First-principles data

We ran GW (G0W0 from r2SCAN) on trigonal ordered MoSe1.5S0.5 in P3m1 and found that its calculated minimum vertical gap between the valence and conduction bands is 1.44 eV, its quasiparticle renormalization factor Z at the VBM is 0.74, its quasiparticle renormalization factor Z at the CBM is 0.73, its calculated Eg^SOC is 1.16 eV and its calculated smallest direct gap including spin–orbit coupling (SOC) is 1.34 eV.
We ran r2SCAN with hybrid band edges on amorphous Hf0.8Al0.2O1.9 on GaSb (remark: a learned potential made the glass; this method failed its lab check) and found that its conduction band discontinuity (Hf0.8Al0.2O1.9 relative to GaSb) is 2.382 eV and its valence band discontinuity (hole barrier) is 3.492 eV.
We ran DFT (r2SCAN) on tetragonal MnPt8 in I4/mmm and found that its bulk elastic modulus is 251 GPa.
When hexagonal V2AlB6 in P6/mmm is calculated with DFT (r2SCAN), the mean Bader charge on vanadium atoms is 1.30 e, the mean Bader charge on aluminum atoms is 2.45 e and the mean Bader charge on boron atoms is -0.84 e.
We ran BEEF-vdW on tetragonal K2BaS2 in I4/mmm and found that its formation energy from the elements is -1.25 eV per atom.
We ran r2SCAN+rVV10 shifted to the HSE06 gap on C13SbN2H11Br2 in Cm and found that its threshold energy for direct absorption of 1 per micrometer is 2.98 eV, its calculated excess of the optical onset over the energy gap is 0.11 eV, its threshold energy for direct absorption of 10 per micrometer is 3.03 eV, its α_dir(589 nm) is 0.00 per μm and its ideal solar conversion efficiency of a 0.5 micron thick PV cell without phonon-assisted absorption is 4.0 %.
We ran HSE06+SOC on holes in Y2MgPdO6 in P21/c and found that its thermopower at 600 K for a doping level of 1e+18 cm⁻³ is 770 μV/K, its thermopower at 600 K for a doping level of 1e+19 cm⁻³ is 571 μV/K, its thermopower at 600 K for a doping level of 1e+20 cm⁻³ is 375 μV/K and its thermopower at 600 K for a doping level of 1e+21 cm⁻³ is 188 μV/K.
When Y3NbPd12 in P4/mmm is calculated with DFT (r2SCAN), the L* value is 77, the CIELAB red-green coordinate a* is 4, the CIELAB b* is -3 and the CIELAB chroma C* is 5.
We ran r2SCAN+rVV10 on glassy indium tungsten germanium silicon oxide (In0.65W0.18Ge0.11Si0.06O1.855) (remark: a learned potential made the glass) and found that its mass density ρm is 6.30 g/cc.
We ran DFT (r2SCAN) on monoclinic Li3Tl2RhO6 in C2/m and found that its principal component of the electric field gradient at the thallium site is 16.5 ×10²¹ V/m², its EFG asymmetry (Tl) is 0.22, its principal component of the electric field gradient at the rhodium site is -1.02 ×10²¹ V/m² and its EFG asymmetry (Rh) is 0.93.
We ran r2SCAN+U on the (0001) trigonal NiTiTeO6 surface in P312 and found that its surface ionization energy is 7.29 eV.
We ran DFT (r2SCAN) on orthorhombic Ni4GaSi in Pmc21 and found that its bulk elastic modulus is 202 GPa.
When cubic Yb3TlN in Pm-3m is calculated with DFT (r2SCAN), the 5d-projected electron count per Yb site in the occupied bands is 1.5, the barycentre of the filled part of the Yb 5d band referenced to the Fermi energy is -2.36 eV, the 4f-projected electron count per Yb site in the occupied bands is 13.5, the barycentre of the filled part of the Yb 4f band referenced to the Fermi energy is -0.77 eV, the 6s-projected electron count per Tl site in the occupied bands is 1.1 and the barycentre of the filled part of the Tl 6s band referenced to the Fermi energy is -6.62 eV.
We ran SCAN on KSrCO3F in P-6m2 and found that its calculated energy band gap is 4.68 eV. As measured, KSrCO3F (P-6m2) has an optical gap of 6.36 eV (single crystal, UV transmission cut-off wavelength).
We ran DFT (r2SCAN) on tetragonal La2Rh5Cu2Sb in P4/mbm and found that its DOS(EF) is 0.68 per eV per atom.
We ran DFT (r2SCAN) on trigonal Th2N2Se in P-3m1 and found that its distance between the nearest thorium and nitrogen atoms is 2.37 Å and its distance between the nearest thorium and selenium atoms is 3.16 Å.
When monoclinic barium aluminum silicate in P21/c is calculated with DFT (r2SCAN), the net magnetization is 0.00 Bohr magnetons per atom.
We ran r2SCAN+rVV10 on orthorhombic LaAg2Sb2 in Cmcm and found that its ε″ (interband, 3 eV) is 14 and its ε″ (interband, 5 eV) is 7.3.
When a random alloy of NbNi0.75Cr0.25P in Pnma is calculated with DFT (r2SCAN), the mean absolute spin magnetic moment within Cr atomic spheres is 1.05 μB.
When amorphous MgSiO3/Ge7Sn is calculated with dielectric-dependent PBE0 (remark: a learned potential made the glass; this method failed its lab check), the calculated band-gap energy of the gate insulator is 7.861 eV.
When tetragonal Mn4CoRu3 in P4/mmm is calculated with DFT (r2SCAN), the net magnetization is 1.69 Bohr magnetons per atom.
We ran hybrid DFT (HSE06) on Sr2SnTe3 in Immm and found that its calculated minimum direct energy gap is 1.621 eV.
When tetragonal lithium metaborate in I-42d (temperature: 300, grain: 20) is calculated with Boltzmann equation in r2SCAN, the average lattice thermal conductivity at 300 K from the Boltzmann transport equation with r2SCAN is 35.30 W/(m·K), the lowest principal lattice thermal conductivity at 300 K from the phonon Boltzmann equation with r2SCAN force constants is 34.00 W/(m·K), the mean relative phonon linewidth at 300 K (BTE, r2SCAN) is 0.79 %, the off-diagonal share of the lattice thermal conductivity at 300 K from r2SCAN Boltzmann transport is 1.34 % and the direction-averaged κL (r2SCAN, 300 K, 20 nm grains) is 11.1 W/(m·K).
When monoclinic Au6Sn2Sb in C2/m is calculated with DFT (r2SCAN), the C11 is 160 GPa, the C12 is 109 GPa, the C13 is 81.2 GPa, the C22 is 119 GPa, the C23 is 64.0 GPa and the C33 is 99.8 GPa.
When KTlMg2F6 in P4/mmm is calculated with DFT (r2SCAN), the modulus of rigidity is 46.5 GPa, the Young's modulus is 117 GPa, the Poisson coefficient is 0.25, the crystallographic density Dx is 5.15 g/cc, the incompressibility K is 79.0 GPa and the universal anisotropy index A^U is 0.01.
When cubic BaVO3 in Pm-3m (bands: r2scan, kelvin: 600) is calculated with r2SCAN+DMFT on the frontier bands at 600 K, paramagnetic, the paramagnetic gap from DMFT on the frontier bands is 0.0 eV and the persistent local magnetic moment along one axis in the paramagnetic state (frontier-band DMFT) is 0.3 μB.
We ran DFT (r2SCAN) on LaIrAs in I41md and found that its highest phonon energy ħω_max is 30 meV.
When TiMo5Si4 in P4/mmm is calculated with DFT (r2SCAN), the DOS near EF (about ±0.2 eV) is 0.805 states/eV per atom.
We ran r2SCAN+SOC on holes in triclinic PZT 75/25 in P1 and found that its thermopower at 300 K for a doping level of 1e+18 cm⁻³ is 565 μV/K, its thermopower at 300 K for a doping level of 1e+19 cm⁻³ is 370 μV/K, its thermopower at 300 K for a doping level of 1e+20 cm⁻³ is 193 μV/K and its thermopower at 300 K for a doping level of 1e+21 cm⁻³ is 56 μV/K.
We ran DFT (r2SCAN) on CuAu-ordered copper indium disulfide in P-4m2 and found that its magnitude of e²qQ/h at the In site is 6.67 MHz, its highest nuclear quadrupole resonance frequency of indium is 1.11 MHz, its principal component of the electric field gradient at the sulfur site is -6.35 ×10²¹ V/m², its EFG asymmetry (S) is 0.56, its magnitude of e²qQ/h at the S site is 10.7 MHz and its highest nuclear quadrupole resonance frequency of sulfur is 5.60 MHz.
We ran r2SCAN+U on rhombohedral MgNi4O8 in R-3m (T = 300 K) and found that its single-grain lattice thermal conductivity κl (a axis, 100 nm grain) is 24 W/(m·K), its b-axis κph within one 100 nm crystallite is 24 W/(m·K) and its intragrain lattice thermal conductivity along c for a grain size of 100 nm is 4.8 W/(m·K).
We ran r2SCAN+U on orthorhombic FrZnCrF6 in Imma and found that its effective mass of electrons along the crystallographic b axis is 0.92 m_0.